First-principles data

In the lab, YIn3 (Pm-3m) shows a volume of 24.33 Å³/atom (diffraction).
Q: What does DFT (LDA) give for AuCu3-type YIn3 (Pm-3m)?
A: The mean atomic volume is 23.0 Å3/atom.

Task: estimate the DFT (LDA) result for a sheet of GeI2 (R-3m) (2 layers).
Answer: cleavage energy 0.14 J m-2

Q: What does r²SCAN+rVV10 give for monoclinic RhI3 (C2/m)?
A: The mean atomic volume is 32.5 Å3/atom.

Task: estimate the DFT (r2SCAN) result for monoclinic Mn3CrP4 (Pm).
Answer: maximum local magnetic moment 3.07 Bohr magnetons, magnetization 0.02 T, absolute spin polarisation at the Fermi level 13 % and energy gain of the FM state over the most stable alternative spin configuration -8 meV per magnetic atom

Q: What does DFT-PBEsol give for monoclinic MoPb2O5 (C2/m)?
A: The net magnetization is 0.00 Bohr magnetons per atom.

Q: What does QSGW with the vertex give for cubic AlCsO2 (Fd-3m)?
A: The fundamental gap from vertex-corrected quasiparticle self-consistent GW is 8.20 eV and the minimum vertical gap Eg,dir at the vertex-corrected QSGW level is 8.21 eV.

Task: estimate the r²SCAN+rVV10 result for hexagonal BaSb (P6_3/mmc).
Answer: crystal density 5.11 g/cc, cohesive energy (E_coh) 3.69 eV atom⁻¹ and D(EF) 0.249 per eV per atom

Q: What does hybrid DFT (HSE06) give for trigonal ZrGa2Te4 (P-3m1)?
A: The computed direct gap Eg^dir is 0.91 eV.

Q: What does DFT (r2SCAN) give for CsLiRe2O8 (P-3m1)?
A: The net magnetization is 0.00 Bohr magnetons per atom.

Task: estimate the DFT-PBEsol result for trigonal NbHfSi (P3m1).
Answer: formation energy -0.17 eV atom⁻¹

Q: What does r²SCAN+U give for tetragonal MnOF (P4_12_12)?
A: The mean atomic volume is 10.8 Å3/atom.

Task: estimate the DFT-PBEsol result for orthorhombic Ni5Pt4Fe2Mn (Pmm2) (-3% strain applied along the [100] axis).
Answer: computed energy band gap 0.00 eV